Calculated properties

compound, space group, case, theory, remark, volume [Å³ per atom], lab value
BaY2Te3, P-3m1, -, r2SCAN+rVV10, -, 33, -
VMnCoNi, Pmmm, -, DFT (r2SCAN), doubtful: it relaxed to a cell whose proportions differ from the given one's by over 8%, 12, -
RbBrF6, R-3m, +1.5% (10-10) biaxial strain, hybrid DFT (HSE06), -, 18, -
MgAlB4, P6/mmm, 1 + 1 superlattice, CHGNet 0.3.0 (machine-learned potential), -, 9, -
Ru2Be17, P-6m2, -, DFT (r2SCAN), -, 9, -
cubic HgF2, -, -, DFT-LDA, -, 14, volume = 14.17 Å³/atom (diffraction)
ordered Sr0.5Ca1.5RhAgN, Fmmm, -, hybrid DFT (HSE06), -, 20, -
CH7P7O4, Pc, -, PET-OMat-S+D3(BJ) (machine-learned potential), -, 14, -
tetragonal KO2, I4/mmm, -, MS2, -, 18, volume = 18.16 Å³/atom (diffraction)
Ge3Pb3C2, Pmm2, -, PET-OMat-S (machine-learned potential), -, 22, -
SrAg2InAl, Imm2, -, DFT (r2SCAN), -, 24, -
TiS, P-6m2, -, GFN1-xTB (tight binding), -, 16, TiS (R-3m): volume = 14.86 Å³/atom (diffraction)
Li2PdSb, F-43m, -, DFT (r2SCAN), -, 16, -
NaCl-type PrP, -, -, r2SCAN+rVV10, -, 26, volume = 25.15 Å³/atom (diffraction)
YPd2Ge2, I4/mmm, -, r2SCAN+SOC, -, 18, -
YAgMnCl6, P-31c, -, r2SCAN+U+rVV10, -, 25, -